{"compound": "Sr2Co2O5", "space_group": "Ima2", "method": "r²SCAN+U", "color coordinate L*": 53, "CIELAB a* (+ red, − green)": -2, "CIELAB b*": -3, "colour coordinate C* (CIELAB)": 4}
{"compound": "Nb12PdAl3", "space_group": "Pmmm", "method": "r2SCAN", "unscreened Drude plasma frequency ħω_p [eV]": 2.88, "lowest unscreened intraband plasma energy over electric-field directions [eV]": 2.47, "lowest plasmon frequency [eV]": 19.17, "plasmonic figure of merit −ε′/ε″ at 633 nm": 0.27, "solar absorptance of an opaque sample [%]": 34, "luminous transmittance T_lum for a 10 nm thin film [%]": 17}
{"compound": "ordered Mg4Ag3Al0.5Ga0.5", "space_group": "I4/mmm", "method": "HSE06", "cell volume per atom [Å3/atom]": 18.6}
{"compound": "CeZrMoO6", "space_group": "P42nm", "method": "r²SCAN+U", "formation energy relative to the convex hull [meV/atom]": 135, "D_calc [g/cm3]": 5.85}
{"compound": "ScCo2(10-10) surface", "space_group": "P63/mmc", "system": "12.4 Å film", "method": "r²SCAN+rVV10", "net magnetization [μB/atom]": 0.85}
{"compound": "MgZn2Te3", "space_group": "Cmc21", "method": "optB88-vdW", "calculated bandgap [eV]": 1.57}
{"compound": "Sc2ZrNiCu2AlGa2", "space_group": "Amm2", "method": "PBEsol", "cell volume per atom [Å3/atom]": 15.7}
{"compound": "Sr2PdGe", "space_group": "Amm2", "method": "r2SCAN", "principal EFG component Vzz at the Pd site [×10²¹ V/m²]": -15.3, "quadrupole asymmetry parameter for palladium": 0.04, "Pd quadrupolar coupling constant CQ (absolute value) [MHz]": 245, "highest ν_NQR(Pd) [MHz]": 73.4, "principal EFG component Vzz at the Ge site [×10²¹ V/m²]": 3.74, "quadrupole asymmetry parameter for germanium": 0.40}
{"compound": "WS2(0001) [P63/mmc] deposited on GeSb2Te4(0001) [R-3m]", "method": "r²SCAN+rVV10 with HSE06 band edges", "ΔEv (WS2 relative to GeSb2Te4) [eV]": -0.837}
{"compound": "CsVO3 (cesium metavanadate)", "space_group": "Pbcm", "expt.": "optical gap 3.4 eV (approximate absorption edge)", "method": "r2SCAN", "calculated bandgap [eV]": 3.49}
{"compound": "Sc6GaTe5", "space_group": "C2/m", "method": "r²SCAN+rVV10", "mean Sc Bader volume [Å³]": 12.5, "mean Ga Bader volume [Å³]": 32.1, "mean Te Bader volume [Å³]": 37.7}
{"compound": "L12 LuAl3", "space_group": "Pm-3m", "system": "holes", "method": "r²SCAN + SOC", "remark": "The undoped crystal's own electrons and holes change the coefficient by 10 μV/K or more up to 10²¹ per cm³ at 300 K, up to 10²¹ at 600 K and up to 10²¹ at 900 K, and the second set's often at heavier doping and lower temperature too. Those values, of which some even have their sign reversed, hang on the overlap, and on giving electrons and holes the same relaxation time. r2SCAN can close a real gap. HSE06 gives these bands no gap", "thermoelectric power at 900 K and a carrier density of 1e+18 cm⁻³ [uV/K]": 0, "thermoelectric power at 900 K and a carrier density of 1e+19 cm⁻³ [uV/K]": 0, "thermoelectric power at 900 K and a carrier density of 1e+20 cm⁻³ [uV/K]": 0, "thermoelectric power at 900 K and a carrier density of 1e+21 cm⁻³ [uV/K]": -1}
{"compound": "Ba2MnP2", "space_group": "Ibam", "method": "r²SCAN+rVV10", "∂Eg/∂p [meV/GPa]": -47.4, "calculated band gap volume deformation potential [eV]": 2.16, "calculated hydrostatic deformation potential of the lowest direct gap (dE/d ln V) [eV]": 2.20, "logarithmic volume derivative of the magnetic moment": 0.28, "incompressibility K [GPa]": 45.5}
{"compound": "Li2CaTa2O7", "space_group": "Cmcm", "method": "r2SCAN", "c-axis hole mass mh,c [mₑ]": 3.7, "hole eff. mass (a direction) [mₑ]": 5.0, "effective hole mass parallel to b [mₑ]": 6.4}
{"compound": "ZrSe2(0001) [P-3m1] deposited on AgGaS2(110) [I-42d]", "method": "r²SCAN+rVV10 with HSE06 band edges", "ΔEv (ZrSe2 relative to AgGaS2) [eV]": 0.701, "ΔEc (ZrSe2 relative to AgGaS2) [eV]": -0.724}
{"compound": "Cu3Nb2O8", "space_group": "P-1", "system": "at 300 K", "expt.": "thermal conductivity 6.1 W/(m K) (polycrystal, 95% dense, 295 K, xenon flash)", "method": "r2SCAN", "lattice heat conductivity [W m-1 K-1]": 7.3, "lattice thermal conductivity without isotope scattering [W m-1 K-1]": 7.4, "κL at 100 nm grain size [W m-1 K-1]": 4.9, "lattice thermal diffusivity (D_lat) [mm²/s]": 2.6, "volumetric heat capacity at constant volume [MJ/(m³ K)]": 2.78, "mode-heat-capacity-weighted average anharmonic linewidth as a percentage of frequency": 2.3}